GeMoTi<sub>2</sub> (Fm-3m)
functional: r2SCAN
density: 7.15 g cm⁻³
formation energy with respect to competing phases: 152 meV atom⁻¹
cohesive energy E<sub>c</sub>: 5.11 eV atom⁻¹
density of states at the Fermi energy: 0.32 per eV per atom

BaO<sub>4</sub>Sb<sub>2</sub> (C2/c)
functional: r2SCAN
density: 5.69 g cm⁻³
formation energy with respect to competing phases: 80 meV atom⁻¹
cohesive energy E<sub>c</sub>: 4.55 eV atom⁻¹

CsF<sub>6</sub>LuRb<sub>2</sub> (P2<sub>1</sub>)
functional: r2SCAN
density: 4.65 g cm⁻³
formation energy with respect to competing phases: 4 meV atom⁻¹
cohesive energy E<sub>c</sub>: 4.73 eV atom⁻¹

Rb$_{2}$LiTlF$_{6}$ (rubidium lithium thallium fluoride) (No. 225)
functional: r2SCAN
density: 5.38 g cm⁻³
cohesive energy E<sub>c</sub>: 3.74 eV atom⁻¹

CsI (caesium iodide) (Fm-3m)
functional: PBEsol
density: 3.879 g cm⁻³
mean nearest-neighbor separation: 3.817 Å
lattice constant a: 7.634 Å
average I-site bond length (6 nearest neighbors): 3.817 Å
experiment: a = 7.66 Å (β, rock-salt); CsI (Pm-3m): density = 4.5 g/cm³ (Na-activated phosphor)

body-centered cubic elemental rubidium
functional: PBEsol
density: 1.647 g cm⁻³
mean nearest-neighbor separation: 4.819 Å
lattice constant a: 5.565 Å
average Rb-site bond length (8 nearest neighbors): 4.819 Å
experiment: density = 1.525 g/cm³ (bcc, 273 K, given as specific gravity), a = 5.616 Å (90 K, diffraction)

TlLu2CuS4 (P2/m)
functional: r²SCAN+rVV10
density: 7.09 g cm⁻³
formation energy with respect to competing phases: 10 meV atom⁻¹
cohesive energy E<sub>c</sub>: 5.12 eV atom⁻¹

Ni<sub>2</sub>Y<sub>3</sub> (C2/m)
functional: r2SCAN
density: 5.62 g cm⁻³
cohesive energy E<sub>c</sub>: 4.63 eV atom⁻¹
density of states at the Fermi energy: 0.80 per eV per atom
experiment: Ni2Y3 (P41212): density = 5.52 g/cm³ (X-ray density, X-ray diffraction)

ordered Cd<sub>0.5</sub>Zn<sub>0.5</sub>Sb<sub>2</sub> (F222)
functional: r²SCAN+rVV10
density: 6.29 g cm⁻³
formation energy with respect to competing phases: 45 meV atom⁻¹
cohesive energy E<sub>c</sub>: 2.38 eV atom⁻¹

Cd(IO3)2 (Cmc21)
functional: r²SCAN+rVV10
density: 5.80 g cm⁻³
formation energy with respect to competing phases: 43 meV atom⁻¹
cohesive energy E<sub>c</sub>: 2.98 eV atom⁻¹
experiment: Cd(IO3)2 (phase not stated): density = 6.43 g/cm³ (298 K)

AsCu<sub>2</sub>K (P4/nmm)
functional: r2SCAN
density: 4.27 g cm⁻³
formation energy with respect to competing phases: 43 meV atom⁻¹

ordered NaBr<sub>0.5</sub>Cl<sub>2.5</sub> (C2/m)
functional: r²SCAN+rVV10
density: 2.35 g cm⁻³
formation energy with respect to competing phases: 49 meV atom⁻¹
cohesive energy E<sub>c</sub>: 2.40 eV atom⁻¹

Al<sub>4</sub>Cd<sub>2</sub>Nb<sub>3</sub>Zr<sub>5</sub> (Pmm2)
functional: r2SCAN
density: 6.63 g cm⁻³
formation energy with respect to competing phases: 50 meV atom⁻¹
cohesive energy E<sub>c</sub>: 4.90 eV atom⁻¹
density of states at the Fermi energy: 0.46 per eV per atom

HfSiW (Pnma)
functional: r2SCAN
density: 13.15 g cm⁻³
cohesive energy E<sub>c</sub>: 6.99 eV atom⁻¹
density of states at the Fermi energy: 0.36 per eV per atom

MgMoO<sub>4</sub> (magnesium molybdate) (C2/c)
functional: r²SCAN+rVV10
density: 4.59 g cm⁻³
cohesive energy E<sub>c</sub>: 5.65 eV atom⁻¹

Ru<sub>4</sub>Sc<sub>5</sub>Sr (P4/nmm)
functional: r2SCAN
density: 5.27 g cm⁻³
cohesive energy E<sub>c</sub>: 5.17 eV atom⁻¹
density of states at the Fermi energy: 0.68 per eV per atom

Cs<sub>2</sub>O<sub>6</sub>ThU (Fm-3m)
functional: r2SCAN
density: 7.78 g cm⁻³
formation energy with respect to competing phases: 99 meV atom⁻¹
cohesive energy E<sub>c</sub>: 6.13 eV atom⁻¹

HgLi<sub>12</sub>Sr (Fm-3c)
functional: r2SCAN
density: 1.92 g cm⁻³
formation energy with respect to competing phases: 8 meV atom⁻¹
cohesive energy E<sub>c</sub>: 1.59 eV atom⁻¹
density of states at the Fermi energy: 0.46 per eV per atom

Cl<sub>2</sub>Hg<sub>3</sub>Se<sub>2</sub> (I2<sub>1</sub>3)
functional: r2SCAN
density: 7.12 g cm⁻³
cohesive energy E<sub>c</sub>: 1.86 eV atom⁻¹
experiment: density = 7.65 g/cm³ (cubic, X-ray density)

LiO<sub>4</sub>TcV (Cm)
functional: r²SCAN+U
density: 4.98 g cm⁻³
formation energy with respect to competing phases: -3 meV atom⁻¹

Cs<sub>9</sub>GdTe<sub>6</sub> (I-4)
functional: PBE
density: 3.76 g cm⁻³
formation energy with respect to competing phases: 52 meV atom⁻¹
cohesive energy E<sub>c</sub>: 2.62 eV atom⁻¹

RbBiMgMnO6 (P312)
functional: r²SCAN+rVV10
density: 4.84 g cm⁻³
formation energy with respect to competing phases: 86 meV atom⁻¹
cohesive energy E<sub>c</sub>: 4.43 eV atom⁻¹

K4Ni3F12 (I4/mmm)
functional: r²SCAN+U
density: 3.65 g cm⁻³
density of states at the Fermi energy: 0.066 per eV per atom

ordered SnBr<sub>1.75</sub>Cl<sub>0.25</sub> (Pm)
functional: r²SCAN+rVV10
density: 4.93 g cm⁻³
formation energy with respect to competing phases: 9 meV atom⁻¹
cohesive energy E<sub>c</sub>: 3.00 eV atom⁻¹

α-sodium tetrahydroaluminate
functional: PBE
density: 1.28 g cm⁻³
cohesive energy E<sub>c</sub>: 2.40 eV atom⁻¹
experiment: density = 1.24 g/cm³ (298 K)

BiSiTe<sub>3</sub> (R-3)
functional: r²SCAN+rVV10
density: 6.12 g cm⁻³
formation energy with respect to competing phases: -50 meV atom⁻¹
cohesive energy E<sub>c</sub>: 3.20 eV atom⁻¹

CaPd<sub>2</sub>Tl (Fm-3m)
functional: r2SCAN
density: 9.72 g cm⁻³
formation energy with respect to competing phases: 43 meV atom⁻¹
cohesive energy E<sub>c</sub>: 3.62 eV atom⁻¹
density of states at the Fermi energy: 0.46 per eV per atom

GeO<sub>4</sub>Ti (Pnc2)
functional: r2SCAN
density: 5.28 g cm⁻³
cohesive energy E<sub>c</sub>: 5.86 eV atom⁻¹

CsCr2OS2 (Pmma)
functional: r2SCAN
density: 4.42 g cm⁻³
formation energy with respect to competing phases: 11 meV atom⁻¹
cohesive energy E<sub>c</sub>: 4.21 eV atom⁻¹
density of states at the Fermi energy: 0.22 per eV per atom

CuVS2 (P63mc), no spin
functional: r2SCAN
density: 4.99 g cm⁻³
cohesive energy E<sub>c</sub>: 4.43 eV atom⁻¹

CaYB8 (Cmmm)
functional: r2SCAN
density: 3.49 g cm⁻³
cohesive energy E<sub>c</sub>: 6.14 eV atom⁻¹
density of states at the Fermi energy: 0.13 per eV per atom

cubic double perovskite caesium silver indium bromide
functional: r²SCAN+rVV10
density: 4.88 g cm⁻³
formation energy with respect to competing phases: -3 meV atom⁻¹
cohesive energy E<sub>c</sub>: 3.00 eV atom⁻¹